Simulation summary

Crystal, Space group, Case, Functional, Result, experiment
MgY4Se3S4, Cm, compare: mixture, BEEF-vdW, formation energy in BEEF-vdW -1.919 eV per atom; spread of the formation energy over BEEF-vdW's ensemble 0.175 eV per atom; spread of the energy above the mixture of its competing phases 11 meV per atom; share of the ensemble in which it lies below the mixture of its competing phases 0.0 %, -
CrB-type calcium monosilicide, -, compare: elements, BEEF-vdW, formation energy in BEEF-vdW -0.523 eV per atom; spread of the formation energy over BEEF-vdW's ensemble 0.093 eV per atom, "formation enthalpy = -99.21 kJ/mol (powder, 298 K, Knudsen effusion mass spectrometry and microbalance)"
KY3Zn4Te2, R-3m, compare: mixture, BEEF-vdW, formation energy in BEEF-vdW -0.789 eV per atom; spread of the formation energy over BEEF-vdW's ensemble 0.071 eV per atom; spread of the energy above the mixture of its competing phases 5 meV per atom; share of the ensemble in which it lies below the mixture of its competing phases 0.0 %, -